4H-SiC [P63mc], Ga on Si's site; hybrid DFT (HSE06); magnetic moment (q = 0): 1 μB; magnetic moment (q = -1): 0 μB
KI (100) [Fm-3m]/PtS (101) [P42/mmc]; r2SCAN+rVV10; ideal work of separation: 0.564 J/m²; shortest interatomic distance across the interface: 2.80 Å; interface dipole (ID): -1.90 eV
strontium nitride fluoride [Fd-3m], (001) surface plane, 7.9 Å film; DFT (PBEsol); conduction band minimum below the vacuum level: 1.6 eV
C4H3BrN2 [P21/c], at 2 GPa; r2SCAN+D4; volume per atom: 11 Å^3/atom [experiment: C4H3BrN2 (P21/c) at ambient pressure: volume = 12.61 Å³/atom (193 K, diffraction)]
Fr2Zn2Se3 [C2/m]; r2SCAN+rVV10; electron effective mass: 0.20 m_e
AgMgF3 [R-3c]; hybrid DFT (HSE06); calculated bandgap energy: 4.3 eV
ordered GeSe0.5S0.5 [P21/m]; r2SCAN+SOC (remark: The undoped crystal's own electrons and holes change the coefficient by 10 μV/K or more up to 10¹⁸ per cm³ at 900 K, and the second set's often at heavier doping and lower temperature too. Those values hang on the gap, and on giving electrons and holes the same relaxation time. r2SCAN usually makes a gap too narrow. HSE06 gives these bands a gap of 1.52 eV); intrinsic thermopower at 600 K: -475 μV/K; intrinsic thermopower at 900 K: -332 μV/K
Pb3ZnSTe3 [R3m], on the lattice of Hg3ZnSTe3; hybrid DFT (HSE06); calculated bandgap energy: 0.0 eV
selenium monosulfide [Fddd]; r2SCAN+rVV10; energy separation between the two highest valence bands: 0.43 eV
β-sodium disulfide, electrons; r2SCAN+SOC; maximum PF/τ at 300 K: 3.2 ×10¹⁰ W/(m K² s)
Cd2Zn2Ta2O9 [P-3c1]; DFT (r2SCAN); EST (hole): 0.35 eV; position of the hole polaron level relative to the valence band edge: 1.13 eV
Ag3PdGaO4 [P31m]; DFT (r2SCAN); E_f: -0.7 eV atom⁻¹
TaMoFe4 [F-43m]; DFT (r2SCAN); magnitude of ms(Ta) with SOC: 0.25 μB; magnitude of ms(Mo) with SOC: 0.45 μB; magnitude of ms(Fe) with SOC: 2.53 μB; net spin magnetisation including spin-orbit coupling: 9.77 μB per formula unit
α-tin monoxide [P4/nmm]; hybrid DFT (HSE06); total magnetic moment per atom: 0.0 μ_B/atom
TlTbSe2 [R-3m]; r2SCAN and r2SCAN+rVV10; highest polar longitudinal optical phonon frequency: 199 cm^-1
MgZn2Se2Te [P3m1], neutral Te-on-Se antisite (site 3 of 4), 48-atom cell, from the pure elements; PET-OMat-S (machine-learned potential); energy of formation: 0.9 eV
Ta3Ru4Ga [P4/mmm]; DFT (r2SCAN); ħω_p (intraband, unscreened): 4.03 eV; minimum unscreened ħω_p over polarizations: 3.97 eV; lowest bulk plasmon energy: 16.46 eV; percentage of solar radiation absorbed by an opaque slab: 46 %; daylight transmittance of a 10 nm film: 17 %; energy width ΔE of the hyperbolic window: 0.00 eV
Mg4P6N12Te [I-43m]; DFT (r2SCAN); vibrational free energy at 50 K: 104 meV/atom; vibrational free energy at 100 K: 103 meV/atom; vibrational free energy at 200 K: 98 meV/atom; vibrational free energy at 298 K: 88 meV/atom; vibrational free energy at 600 K: 27 meV/atom; vibrational free energy at 1000 K: -103 meV/atom
inverse spinel magnesium gallate [Imma], Al replacing Mg; r2SCAN with HSE06 band edges; (0/+) thermodynamic transition level above the valence band edge: 4.51 eV; (0/+) thermodynamic transition level below the conduction band edge: 0.04 eV
La3WO7 [Pnma]; hybrid DFT (HSE06); largest local moment: 0.40 μB; magnetisation μ0M: 0.07 T; energetic preference for ferromagnetism over the lowest-lying alternative ordering: 9 meV per magnetic atom
CoTi4(PO4)6 [R-3], at 300 K; r2SCAN+U; frequency at 50% cumulative lattice thermal conductivity for 100 nm grains: 75 cm^-1; frequency at 90% cumulative lattice thermal conductivity for 100 nm grains: 299 cm^-1
Si (100) [Fd-3m]/LaAlO3 (01-12) [R-3c], coincidence cell 3; r2SCAN+rVV10; shortest interatomic distance across the interface: 1.66 Å
CZTS [I-42m], Sb replacing Sn; r2SCAN with HSE06 band edges; photoluminescence linewidth at 300 K for recombination of a valence-band hole with the defect in charge state 0: 0.24 eV
KNaNbOF5 [P4/nmm]; DFT (r2SCAN) (remark: without LO-TO splitting); highest-frequency Γ mode without LO–TO splitting: 978 cm^-1 [experiment: highest zone-centre phonon = 975 cm⁻¹ (ATR infrared spectroscopy)]